Computed values

1. P4Rh4Sc3 in #71: r2SCAN energy above hull (E_hull) 23 meV per atom, atomization energy per atom 5.58 eV per atom, density of states at the Fermi energy 0.38 per eV per atom, bare electronic specific heat coefficient γ 10.0 mJ/(mol K²), theoretical density 6.78 g/cm^3
2. Ag3Sn with Fe on 4 of 18 Ag sites and Bi on 1 of 6 Sn sites: r2SCAN (remark: it fails the test of stability) relative formation volume ΔV_f/V_elements -5.45 %, heat of formation (ΔH_form) 0.122 eV/atom, energy above competing phases 0.13 eV/atom
3. CaCu4Mg in #216: r2SCAN energy above hull (E_hull) 0.0 meV per atom, atomization energy per atom 3.35 eV per atom, density of states at the Fermi energy 0.55 per eV per atom, bare electronic specific heat coefficient γ 7.74 mJ/(mol K²), theoretical density 5.70 g/cm^3
4. La4Pb3 in #220: r2SCAN energy above hull (E_hull) 0.0 meV per atom, atomization energy per atom 4.30 eV per atom, density of states at the Fermi energy 0.05 per eV per atom, bare electronic specific heat coefficient γ 0.84 mJ/(mol K²), theoretical density 7.98 g/cm^3, formation enthalpy with spin-orbit coupling -0.879 eV per atom; vs observed: formation enthalpy -489.1 kJ/mol (300 K, direct isoperibol calorimetry)
5. ScCu5Sn2 in P4/mmm: r2SCAN energy above hull (E_hull) 125 meV per atom, atomization energy per atom 3.86 eV per atom, density of states at the Fermi energy 0.32 per eV per atom, bare electronic specific heat coefficient γ 6.08 mJ/(mol K²), theoretical density 8.13 g/cm^3, formation enthalpy with spin-orbit coupling -0.101 eV per atom
6. Ga8Zn in #139: r2SCAN energy above hull (E_hull) 149 meV per atom, atomization energy per atom 2.54 eV per atom, density of states at the Fermi energy 0.37 per eV per atom, bare electronic specific heat coefficient γ 7.74 mJ/(mol K²), theoretical density 6.44 g/cm^3
7. Fe2La7Zn in #127: r2SCAN energy above hull (E_hull) 132 meV per atom, atomization energy per atom 3.77 eV per atom, density of states at the Fermi energy 0.83 per eV per atom, bare electronic specific heat coefficient γ 19.5 mJ/(mol K²), theoretical density 6.24 g/cm^3
8. AlNb in #194: r2SCAN frequency of the lowest Γ-point optical mode (negative values denote imaginary frequencies) 101.4 1/cm, average linear thermal expansion coefficient at room temperature 6.727 ×10⁻⁶ K⁻¹, linear thermal expansion coefficient perpendicular to the c axis at room temperature 7.197 ×10⁻⁶ K⁻¹, linear expansion coefficient α_∥c at room temperature 5.788 ×10⁻⁶ K⁻¹, macroscopic Grüneisen parameter at room temperature 1.345, C_P(T = 300 K) 46.60 J/(mol K)
9. Tb7MnI12 in R-3: r2SCAN+rVV10 vib. entropy (50 K) 208 J/(mol K), vib. entropy (100 K) 462 J/(mol K), vib. entropy (200 K) 778 J/(mol K), vib. entropy (298 K) 972 J/(mol K), vib. entropy (600 K) 1316 J/(mol K), vib. entropy (1000 K) 1570 J/(mol K)
10. Ag2GeSeTe2 in #36: r2SCAN+rVV10 vib. entropy (50 K) 65.4 J/(mol K), vib. entropy (100 K) 132.6 J/(mol K), vib. entropy (200 K) 222.6 J/(mol K), vib. entropy (298 K) 279.6 J/(mol K), vib. entropy (600 K) 382.8 J/(mol K), vib. entropy (1000 K) 458.4 J/(mol K)
11. Cs3PuO4(OH)2·3H2O in C2/c: r2SCAN C_V,m at 50 K 109 J/(mol K), C_V,m at 100 K 187 J/(mol K), C_V,m at 200 K 273 J/(mol K), C_V,m at 298 K 326 J/(mol K), C_V,m at 600 K 403 J/(mol K), C_V,m at 1000 K 445 J/(mol K)
12. AgCuO8Se2 in #2: r2SCAN C_V,m at 50 K 50 J/(mol K), C_V,m at 100 K 109 J/(mol K), C_V,m at 200 K 184 J/(mol K), C_V,m at 298 K 224 J/(mol K), C_V,m at 600 K 274 J/(mol K), C_V,m at 1000 K 289 J/(mol K)